Researchers measured SmAg2Ge2 (I4/mmm, 10 atoms per cell, powder X-ray diffraction of crushed crystals) and found that its cell volume is 197.3 Å³. Researchers measured ErMnNi4 (F-43m, 24 atoms per cell, polycrystal, Debye-Scherrer X-ray diffraction) and found that its cell volume is 337.2 Å³. Researchers measured LiTaSiO5 (P21/c, Z = 4, diffraction) and found that its cell volume is 381.2 Å³. Researchers measured Rb2ThAs2O8 (P21/c, 52 atoms per cell, 293 K, diffraction) and found that its cell volume is 830.1 Å³. When GdB2Rh3 (P6/mmm, 6 atoms per cell, polycrystal, powder X-ray diffraction) is measured, the cell volume is 78.96 Å³. Researchers measured TbRh4B4 (CeCo4B4 type, P42/nmc, Z = 2) and found that its cell volume is 208.2 Å³. Researchers measured AgCrS2 (trigonal layered R3m, R3m, hexagonal axes, Z = 3, ceramic, 300 K, powder XRD) and found that its cell volume is 217.8 Å³. When TaP (I41md, 8 atoms per cell) is measured, the cell volume is 124.6 Å³. Researchers measured LiMn2O4 (spinel, Fd-3m, 56 atoms per cell, powder, main phase of nominal Li1.02Mn2O4 sample, XRD Rietveld refinement) and found that its cell volume is 560.5 Å³. When Mo5Si3 (I4/mcm, Z = 4) is measured, the cell volume is 456.4 Å³. Researchers measured HoBi (Fm-3m, Z = 4, diffraction) and found that its cell volume is 241.6 Å³. Researchers measured Gd2Co7 (β, Gd2Co7 type, R-3m, hexagonal axes, 54 atoms per cell) and found that its cell volume is 791.5 Å³. Researchers measured CuCo2O4 (spinel, Fd-3m, Z = 8) and found that its cell volume is 519.7 Å³. When C21H15BiO6 (R3, hexagonal axes, 129 atoms per cell, 295 K, diffraction) is measured, the cell volume is 1357 Å³. Researchers measured PtV3 (A15, Pm-3n, Z = 2) and found that its cell volume is 111.6 Å³. Researchers measured MgCu2 (C15, Fd-3m, Z = 8) and found that its cell volume is 350.1 Å³.